Calculated properties

Within r²SCAN, Co4Si (space group I4/m) is found to have an ε_1 at 633 nm of -7.0 and an imaginary part of the dielectric function at 633 nm of 19.

Y3Cu2Au (space group P-3m1) was studied in r²SCAN, where its CIE 1976 lightness equals 68, its a* value equals 8, its CIE 1976 b* coordinate equals 11 and its chroma (C*_ab) equals 13.

Within r²SCAN on a learned potential's paths, migration of the tin vacancy in BaSn5 (space group P6/mmm) (path: the easiest) is found to have an E_m of 0.43 eV.

Within r²SCAN+rVV10, the 119Sn Mössbauer spectrum of Ga2SnTe4 (space group Cccm) is found to have a Sn isomer shift relative to CaSnO3 or SnO2 of 3.75 mm/s, an electric quadrupole splitting at the tin nucleus of 0.28 mm/s, a main component V_zz of the EFG tensor at Sn of 2.93 ×10²¹ V/m² and a η of the EFG at Sn of 0.98.

As measured, CdS (P63mc) has a band gap of 2.58 eV (at 1.3 K). rock-salt CdS (space group Fm-3m) was studied in HSE, where its computed E_g (direct) equals 2.588 eV.

Ba2YO4 (space group I4/mmm) was studied in r²SCAN, where its ħω_p (intraband, unscreened) equals 1.55 eV, its minimum principal-axis bare plasma energy ħω_p,min equals 1.12 eV, its lowest plasmon energy equals 0.95 eV, its width of the transparency window above the plasmon equals 0.02 eV, its percentage of solar radiation absorbed by an opaque slab equals 72 % and its T_lum (film thickness 10 nm) equals 98 %.

Within r²SCAN, Mn3Co4Ge(001) (space group I4/mmm) is found to have a surface energy of 2.00 J m-2.

ZrTiSnC (space group P-3m1) was studied in r²SCAN, where its main component V_zz of the EFG tensor at Zr equals 3.22 ×10²¹ V/m², its η of the EFG at Zr equals 0.00, its Zr quadrupolar coupling constant C_Q (absolute value) equals 13.7 MHz, its highest pure quadrupole resonance frequency of zirconium equals 4.11 MHz, its main component V_zz of the EFG tensor at Ti equals 1.82 ×10²¹ V/m² and its η of the EFG at Ti equals 0.00.

K2RuBr6 (space group C2/m) was studied in r²SCAN+rVV10, where its average Bader volume per K atom equals 21.9 Å³, its average Bader volume per Ru atom equals 13.9 Å³ and its average Bader volume per Br atom equals 34.5 Å³.

Tl3YSc2Se6 (space group C2/m) was studied in r²SCAN+rVV10, where its electron effective mass at 2° from the a axis equals 0.78 m₀, its electron effective mass along b equals 0.79 m₀ and its conduction-band effective mass at 2° from the normal to the (001) plane equals 8.0 m₀.

Ca3Al3N5 (space group P-1) was studied in HSE, where its E_f equals -1.24 eV atom⁻¹.

Within GGA-PBEsol, Mg3Mn2HgS6 (space group P3m1) (remark: not the ground state; without LO-TO splitting) is found to have a maximum zone-center phonon frequency (no LO-TO splitting) of 386 cm⁻¹.

Within r²SCAN, Ba12Cl5F19 (space group P-62m) is found to have a n_o of 1.612 and an index of refraction for c-polarized light of 1.620.

Mg2NiLi (space group Fm-3m) was studied in DFT-LDA, where its electronic density of states near the Fermi level (within about 0.2 eV) equals 0.458 states/eV per atom, its ⟨v_F⟩ equals 6.697 10⁵ m/s, its arithmetic mean of the Voigt and Reuss shear moduli equals 38.88 GPa, its VRH-averaged elastic modulus E equals 98.59 GPa, its elastic tensor component C11 equals 104.0 GPa and its elastic tensor component C12 equals 54.25 GPa.

A tungsten vacancy defect in beta-WO3 (space group Pbcn) was studied in HSE, where its (2+/+) double donor level above the valence band equals 0.94 eV, its (2+/+) double donor level below the conduction band equals 1.94 eV, its (-/2-) double acceptor level above the valence band equals 1.90 eV, its (-/2-) double acceptor level below the conduction band equals 0.98 eV, its (2-/6-) transition level above the valence band equals 2.35 eV and its (2-/6-) transition level below the conduction band equals 0.53 eV.

Within HSE, tetragonal zinc germanium arsenide (100) deposited on tetragonal magnesium silicon arsenide (100), coincidence cell 3 (remark: not checked against measurements) is found to have a valence band offset ΔE_v (positive if lower in the substrate) of 0.63 eV and a conduction band offset ΔE_c (positive if lower in the substrate) of -0.07 eV.

Zn2CrN3 (space group Cmc2_1) was studied in r²SCAN, where its stiffness matrix element C11 equals 276 GPa, its stiffness matrix element C12 equals 119 GPa, its stiffness matrix element C13 equals 117 GPa, its stiffness matrix element C22 equals 270 GPa, its stiffness matrix element C23 equals 124 GPa and its stiffness matrix element C33 equals 282 GPa.

The (010) surface of Pb5Zr2Ti3O15 (space group Pmm2) (ending in half a plane of PbO over ZrO2, PbO and TiO2, from the bulk band edges) was studied in HSE, where its surface EA equals 2.74 eV.

Li3Ni(CO3)(PO4) (space group P21/m) was studied in r²SCAN+U, where its main component V_zz of the EFG tensor at P equals 0.79 ×10²¹ V/m² and its η of the EFG at P equals 0.79.

Within r²SCAN, V2Pd9Pt (space group P4/mmm) is found to have a shear modulus G of 72.4 GPa, an elastic modulus (E) of 193 GPa, a Poisson's coefficient ν of 0.33, a ρ_calc of 11.8 g/cm³, a hydrostatic bulk modulus of 191 GPa and a universal anisotropy index A^U of 1.3.

Within r²SCAN, La2MgAg4Zn3 (space group P-4m2) is found to have a Mg quadrupolar coupling constant C_Q (absolute value) of 3.65 MHz and a highest pure quadrupole resonance frequency of magnesium of 1.10 MHz.

In2BrCl (space group Pmmn) (2 + 2 superlattice) was studied in DFT-LDA, where its computed E_g equals 0.95 eV.

Within r²SCAN+rVV10, ZnS (space group P3m1) ((11-20)-plane biaxial strain: -1%) is found to have a strain energy E_s of 1.752 meV atom⁻¹ and a half-trace of the in-plane stress tensor (compression negative) of -1.447 GPa.

SrHf4(AsO4)6(01-12) (space group R-3) (terminated by As over O, from the bulk band edges) was studied in r²SCAN, where its surface EA equals 2.84 eV.